Computed values

TaCo5 (Pmmn) was studied in r2SCAN, where its cell volume per atom equals 11.8 Å³ per atom. Within HSE06, CaCdRuZn3 (R3m) is found to have a cell volume per atom of 17.6 Å³ per atom. Er2FeC4 (Ibam) was studied in r2SCAN, where its cell volume per atom equals 12.4 Å³ per atom. Within SOGGA, Ag10PtAu (Fmmm) is found to have a cell volume per atom of 16.2 Å³ per atom. Within r2SCAN+D3(BJ), C2H4N2Te2 (P21/c) is found to have a cell volume per atom of 16.0 Å³ per atom. Within r2SCAN, Zr31VN32 (Pm-3m) is found to have a cell volume per atom of 12.0 Å³ per atom. Zn3InAl (P63mc) was studied in PBEsol, where its cell volume per atom equals 17.1 Å³ per atom. Within r2SCAN, Pt2CuGa (P4/mmm) is found to have a cell volume per atom of 14.0 Å³ per atom. Within r2SCAN, Ca2HgN (P63/mmc) is found to have a cell volume per atom of 22.1 Å³ per atom. Within PET-OMat-S (machine-learned potential), Ba3Pd2Zn4 (C2/m) is found to have a cell volume per atom of 28.0 Å³ per atom. Within r2SCAN, Na2Ta4O11 (R-3c) is found to have a cell volume per atom of 12.0 Å³ per atom. Measurements on Na2Ta4O11 (R-3c) find a volume of 11.99 Å³/atom (diffraction). Within r2SCAN, Sc2Zn4Al3 (Cmce) is found to have a cell volume per atom of 16.8 Å³ per atom.